{"formula": "tetragonal ordered GaP0.25As0.75", "sg": "P-4m2, No. 115", "case": "fixed Al4PAs3 cell", "xc": "HSE", "calculated band gap [eV]": 1.39, "expt.": "GaP0.25As0.75 (alloy, F-43m): band gap = 1.72 eV (film, photoluminescence)"}
{"formula": "TaCo3", "sg": "R-3m", "xc": "r²SCAN", "highest magnetic moment on any atom [μ_B]": 0.99, "saturation magnetization [T]": 0.46, "magnitude of the spin polarization at the Fermi level [%]": 91}
{"formula": "tetragonal CaAu6Ge2", "sg": "P4/mmm, No. 123", "xc": "r²SCAN", "density [g cm⁻³]": 13.15, "energy above the convex hull of competing phases [meV/atom]": 46, "energy of cohesion [eV per atom]": 3.63, "N(E_F) [per eV per atom]": 0.29}
{"formula": "tetragonal BaPbSe2", "sg": "P4/mmm, No. 123", "xc": "PET-OMAD-S (machine-learned potential)", "remark": "doubtful: the cell and its end members may not have kept one structure", "E_mix (ref. BaSe and PbSe, both Fm-3m) [meV/atom]": 20.48}
{"formula": "cubic niobium monoxide", "sg": "Pm-3m, No. 221", "xc": "PET-OMAD-S (machine-learned potential)", "remark": "without LO-TO splitting", "highest Γ-point phonon frequency [cm^-1]": 481}
{"formula": "monoclinic Li3Ni4Al3O10", "sg": "P2/m, No. 10", "xc": "r2SCAN+U", "calculated direct band gap [eV]": 3.93}
{"formula": "Mg(pyrazine)[Pt(CN)4]", "xc": "PBE-D4", "SO2 binding energy [kJ mol⁻¹]": 69.7, "CO2 binding energy [kJ mol⁻¹]": 38.8, "restricting pore diameter [Å]": 4.1, "void fraction [%]": 53.9}
{"formula": "PbY2O2", "sg": "I4/mmm", "xc": "r²SCAN", "magnetic moment per atom [μ_B/atom]": 0.00}